We ran HSE06+BSE on monoclinic AlTaO4 (P2/c, #13) (lattice fixed to that of AlVO4) and found that its Eb (lowest direct exciton) is 0.768 eV, its energy of the first bright exciton is 5.048 eV and its refractive index at λ = 589 nm from the Bethe–Salpeter equation is 2.122.
When triclinic TiBr3 (P-1, #2) is calculated with r2SCAN+U+rVV10, the Ti 3d orbital occupancy per atom is 2.5, the titanium 3d band centre (filled states only, valence band top at zero) is -2.11 eV, the Br 4p orbital occupancy per atom is 5.4 and the bromine 4p band centre (filled states only, valence band top at zero) is -2.64 eV.
When tetragonal Cs2LiLuI6 (P4/mmm, #123) (P4/mmm configuration, 67% heteroatomic pairs) is calculated with GGA-PBEsol, the ΔE relative to the Fm-3m configuration is 27.61 meV/atom.
When monoclinic KRb3AuICl2 (Pm, #6) is calculated with GGA-PBEsol, the softest optical mode frequency at q = 0 (negative if unstable) is 26.83 1/cm, the orientationally averaged electronic relative permittivity εr,∞ is 2.897 and the orientationally averaged refractive index in the long-wavelength limit is 1.702.
We ran GGA-PBEsol on cubic Cu6TiWSe8 (F-43m, #216) and found that its conduction-band effective mass is 0.82 mₑ.
We ran HSE on RbVBr6 (F-43m) (+1.5% uniaxial strain along [001]) and found that its theoretical Eg (direct) is 1.340 eV.
We ran HSE on rhombohedral NaRhO2 (R3m, #160) and found that its theoretical energy band gap is 3.15 eV. Measurements on NaRhO2 (R-3m) find a band gap of 1.8 eV (298 K, UV-vis diffuse reflectance).
We ran r²SCAN on rhombohedral Sr3CdIrO6 (R-3c, #167) (T = 300 K) and found that its frequency below which phonons contribute 50% of κL in 100 nm grains is 69 1/cm and its frequency below which phonons contribute 90% of κL in 100 nm grains is 197 1/cm.
We ran HSE on VMo5 (Cmmm) and found that its average DOS within approximately ±0.2 eV of the Fermi level is 0.429 states/eV per atom.
When tetragonal YTiAu4 (P4/mmm, #123) is calculated with r²SCAN, the formation energy from the elements is -0.66 eV/atom.
We ran rVV10 on 3R-GaSe (shear strain of +4.5% between the [11-20] and [1-100] directions) and found that its softest optical mode frequency at q = 0 (negative if unstable) is 53.95 1/cm.
When a-Ge–Sb–Te–Se (19 at.% Ge, 28 at.% Sb, 32 at.% Te and 21 at.% Se) is calculated with r2SCAN+rVV10 (remark: a learned potential made the glass), the mass density is 5.51 g/cm^3.
We ran r2SCAN+rVV10 with HSE06 band edges on nickel on the tin site in monoclinic Ag2CdSnSeS3 (Cm, #8) (growth conditions giving the lowest defect formation energy) (remark: further charges may be stable) and found that its defect formation energy at the valence band maximum (q = +2) is 1.89 eV, its defect formation energy at the valence band maximum (q = -1) is 2.34 eV and its defect formation energy at the valence band maximum (q = -2) is 3.61 eV.
We ran r²SCAN on rhombohedral Na2ZnSnCl6 (R3, #146) (lattice fixed to that of Na2CdSnCl6) (remark: without LO-TO splitting) and found that its ω_max(Γ) is 265 1/cm.
We ran r2SCAN with HSE06 band edges on the interface between Pd2Ga and AlN(000-1) (remark: this method failed its lab check) and found that its Schottky barrier Φn is 3.60 eV and its Schottky barrier Φp is 2.01 eV.
When CoAl(110) on Sr-terminated SrHfO3(101) is calculated with r2SCAN+rVV10 (remark: this method failed a lab check: a work of adhesion's change between two substrates), the W_sep is 1.42 J m⁻², the work of adhesion (capped at twice the metal surface energy) is 1.42 J m⁻² and the contact angle (CA) is 118 degrees.
We ran r²SCAN on ScMgZn (P-62m) and found that its G-modulus is 36.2 GPa, its Young's modulus is 91.8 GPa, its Poisson's ratio σ is 0.27, its ρ is 3.78 g/cm^3, its bulk modulus B is 65.2 GPa and its A^U is 4.4.
When tetragonal Ca3Cu2O4I2 (I4/mmm, #139) is calculated with r2SCAN+rVV10, the electron eff. mass (ab plane) is 0.73 mₑ.
When rhombohedral BaHTe (R3m, #160) is calculated with r2SCAN+rVV10, the formation energy from the elements is -1.38 eV/atom.
When La5Cu2Ge (I4/mcm) is calculated with r²SCAN, the G-modulus is 16.1 GPa, the Young's modulus is 43.1 GPa, the Poisson's ratio σ is 0.34, the ρ is 6.70 g/cm^3, the bulk modulus B is 44.5 GPa and the A^U is 0.05.
When silicon on the aluminum site in monoclinic SrAl2O4 (2a (0.22, 0.32, 0.71), allowed μi giving the lowest defect ΔHf) is calculated with r2SCAN with HSE06 band edges (remark: further charges may be stable), the defect formation energy at the valence band maximum (q = +1) is -3.83 eV and the defect formation energy at the valence band maximum (q = -1) is 7.88 eV.
When orthorhombic LaAlO3 (Cmcm, #63) (T = 600 K) is calculated with r²SCAN, the lattice thermal conductivity (κl) along [100] is 1.9 W/m·K, the LTC along the b-axis is 2.0 W/m·K and the lattice thermal conductivity along the c axis is 2.7 W/m·K.
We ran GGA-PBEsol on orthorhombic MgZrTiO5 (Cmc21, #36) (remark: without LO-TO splitting) and found that its ω_max(Γ) is 742 1/cm.
When a neutral Ti vacancy (11-fold site) in Ti3Bi (C2) (32-atom cell, Ti-rich) is calculated with HSE (remark: doubtful: it includes the strain energy of another functional's geometry), the E_form is 2.14 eV.